First-principles data

With r2SCAN, we obtain for orthorhombic SnPb3Se4 (Cmmm, #65) a calculated smallest direct gap of 0.156 eV. Calculations on monoclinic CaSr2Br6 (C2/m, #12) with PBEsol+D3(BJ) yield a calculated smallest direct gap of 4.236 eV. Calculations on tetragonal GaBP2 (P-4m2, #115) (at 2 GPa) with GW (G₀W₀@r²SCAN) yield a calculated smallest direct gap of 1.579 eV. Experimentally, Al2GaN3 (alloy, P63mc) has a band gap of 4.87 eV (film, optical transmittance and reflectance). With HSEsol, we obtain for orthorhombic Al2GaN3 (Immm, #71) ((010)-plane biaxial strain: -1.5%) a calculated smallest direct gap of 4.569 eV. Calculations on rhombohedral PbHgF6 (R-3, #148) (in the HgCrF6 lattice) with HSE06 yield a calculated smallest direct gap of 3.167 eV. With r2SCAN, we obtain for AgCu2PS4 (Pmn21) (+1.6% biaxial strain in the (001) plane) a calculated smallest direct gap of 1.575 eV. With BEEF-vdW, we obtain for RbAlSe2 (R-3m) a calculated smallest direct gap of 1.875 eV. Calculations on trigonal AlIn2N3 (P3m1, #156) (-0.5% [0001] uniaxial strain) with AM05 yield a calculated smallest direct gap of 0.402 eV. With r²SCANh+SOC, we obtain for rhombohedral Ba4N2HBr (R-3m, #166) ((0001) biaxial strain, ε_∥ = +1.5%, ε_⊥ = 0) a calculated smallest direct gap of 2.015 eV. With HISS, we obtain for triclinic C6H5ClN2 (P-1, #2) a calculated smallest direct gap of 4.085 eV. With CAM-B3LYP, we obtain for tetragonal ordered Sn0.125Ge0.125Si0.75 (I-4, #82) ((100) biaxial strain, ε_∥ = +2.4%, ε_⊥ = 0) a calculated smallest direct gap of 3.641 eV. Calculations on tetragonal ZnRb2SiTe4 (I-42m, #121) with MS2 yield a calculated smallest direct gap of 1.722 eV. Calculations on arsenopyrite-type IrN2 (+2.4% strain along [010], no Poisson relaxation) with HSE06 yield a calculated smallest direct gap of 1.869 eV, an energy relative to the unstrained cell of 14.04 meV/atom and a uniaxial stress, positive in tension of 20.15 GPa. With HSE06, we obtain for AgZnVO4 (I-4) (+1.6% biaxial strain in the (100) plane, other dimensions held) a calculated smallest direct gap of 4.223 eV, an energy relative to the unstrained cell of 3.162 meV/atom and a mean in-plane stress, positive in tension of 1.972 GPa. Calculations on tetragonal AlGa2P3 (I-4m2, #119) ((001)-plane biaxial strain: +0.75%) with HSE06 yield a calculated smallest direct gap of 2.427 eV. Calculations on YCuSeTe (R-3m) (on the lattice of LaCuSeTe) with GW (G₀W₀@r²SCAN) yield a calculated smallest direct gap of 1.514 eV. Calculations on orthorhombic Si2CSn (Fmm2, #42) ((010)-plane biaxial strain: +3%) with HSE06 yield a calculated smallest direct gap of 0.258 eV, an energy relative to the unstrained cell of 23.84 meV/atom and a mean in-plane stress, positive in tension of 6.513 GPa. With PBEsol, we obtain for trigonal LaLi3As2 (P-3m1, #164) a calculated smallest direct gap of 0.782 eV. Calculations on monoclinic ordered In0.6Ga0.4Sb (C2, #5) with r2SCAN (remark: doubtful: the gap is so narrow that the bands may be crossed or inverted) yield a calculated smallest direct gap of 0.122 eV. Calculations on the (100) surface of BaSrSi (Pnma) (8.4 Å film) with HSE06 yield a calculated smallest direct gap of 0.401 eV. Calculations on rhombohedral Zn2Cd2S3Te (R3m, #160) with HSE06 yield a calculated smallest direct gap of 0.519 eV. With HSE06, we obtain for trigonal ScCaAgF6 (P3, #143) a calculated smallest direct gap of 5.765 eV, a shear modulus (Hill average) of 37.15 GPa, a Young's modulus (Hill average) of 98.73 GPa, an elastic constant C11 of 133.6 GPa, an elastic constant C12 of 66.46 GPa and an elastic constant C13 of 79.38 GPa. Calculations on trigonal PtSn2S6 (P-3m1, #164) with r²SCAN+rVV10 yield a calculated smallest direct gap of 1.812 eV. With DD-r²SCANH, we obtain for monoclinic H2TeNF5 (P21, #4) a calculated smallest direct gap of 7.151 eV. With B3PW91, we obtain for trigonal GeSi2C3 (P3m1, #156) a calculated smallest direct gap of 4.512 eV. With HSEsol, we obtain for a freestanding sheet of GaSe (parallel bilayer, Se-on-Se stacking) a calculated smallest direct gap of 2.429 eV. Calculations on trigonal GaNaS2 (P-3m1, #164) (in the NaInS2 lattice) with HSE12 yield a calculated smallest direct gap of 2.929 eV. Measurements on unstrained WS2 (P63/mmc) find a smallest direct gap of 1.98 eV (300 K, A exciton transition energy, exciton binding not added). Calculations on tungstenite (WS2) (P63/mmc, #194) ((0001)-plane biaxial strain: +2%) with r²SCAN+rVV10 yield a calculated smallest direct gap of 1.639 eV. Experimentally, unstrained SnO2 (rutile, P42/mnm) has a band gap of 3.7 eV (0 K). Calculations on pyrite-type SnO2 ([110], [001] shear strain component = +3.38%) with HSE06 yield a calculated smallest direct gap of 2.663 eV, an energy relative to the unstrained cell of 4.909 meV/atom and a shear stress of 4.213 GPa. Calculations on trigonal ScRbGeCl6 (P312, #149) with DSH yield a calculated smallest direct gap of 6.337 eV. With TASK, we obtain for monoclinic TaLaMg2O6 (C2/m, #12) a calculated smallest direct gap of 5.032 eV. Calculations on monoclinic SnRb2F2Cl4 (C2/m, #12) with BEEF-vdW yield a calculated smallest direct gap of 3.098 eV.